Calculated properties

## La7RhPt4 [Cm]
r2SCAN results
elastic stiffness constant C44: 6.2 GPa
elastic stiffness constant C55: 15.3 GPa
elastic stiffness constant C66: 25.5 GPa
elastic stiffness constant C15: -0.3 GPa
elastic stiffness constant C25: 2.1 GPa
elastic stiffness constant C35: 4.0 GPa

## PN2H [P212121]
r2SCAN results
elastic stiffness constant C11: 159 GPa
elastic stiffness constant C12: -25.9 GPa
elastic stiffness constant C13: 44.2 GPa
elastic stiffness constant C22: 140 GPa
elastic stiffness constant C23: 76.5 GPa
elastic stiffness constant C33: 165 GPa

## CaPtBi [Pnma]
r2SCAN results
ε1 at 633 nm: 6.1
imaginary permittivity ε″ at 633 nm: 16

## Na8Li(CN2)3(N3)3 [P4/mmm]
r2SCAN results
remark: without LO-TO splitting
highest Γ-point phonon frequency: 2132 1/cm

## ZnTe [F-43m], +2.25% shear strain between [001] and [110]
HSE06 results
theoretical direct band gap: 2.152 eV
experimental value: unstrained ZnTe (F-43m): band gap 2.26 eV (298 K)

## Rh3Sn [I4/mmm]
r2SCAN results
total spin magnetization with SOC: 0.84 μB per formula unit

## Cu2HgSiTe2Se2 [C2], N substitutional on Se (NSe)
r2SCAN+rVV10 with HSE06 band edges results
charge-state transition level (0/-1) referenced to the VBM: 0.02 eV
charge-state transition level (0/-1) under the CBM: 0.81 eV

## CaGa2O4 [Ama2]
r2SCAN results
cell volume per atom: 14 Å3/atom
experimental value: CaGa2O4 (P21/c): volume 13.29 Å³/atom (diffraction)

## SiPN3 [P21]
G0W0 with the Bethe-Salpeter equation (from r2SCAN) results
remark: estimated for the indirect exciton, with the direct one at 6.16 eV
theoretical Eg^opt (G0W0+BSE): 6.05 eV

## K2Al2SeSTe2 [C2]
r2SCAN results
shear modulus (VRH average): 11.08 GPa
Hill-averaged Young's modulus: 29.11 GPa
ν (Hill average): 0.314
vL (polycrystal): 3.541 km/s
transverse elastic wave velocity in the polycrystal: 1.845 km/s
Debye temperature derived from elastic moduli: 194.1 K

## Tl2ZrI4Cl2 [C2/m]
r2SCAN+rVV10 results
E_hull: 10 meV/atom
cohesive energy: 3.35 eV/atom
D_calc: 5.71 g/cm³
formation energy E_f calculated with spin–orbit coupling (SOC): -1.181 eV/atom

## Na4PbGe2S6 [C2]
r2SCAN results
hole effective mass mh* at 11° from the (001) normal: 0.55 m_0
hole effective mass along [010]: 2.4 m_0
hole effective mass at 11 degrees from the crystallographic a direction: 2.6 m_0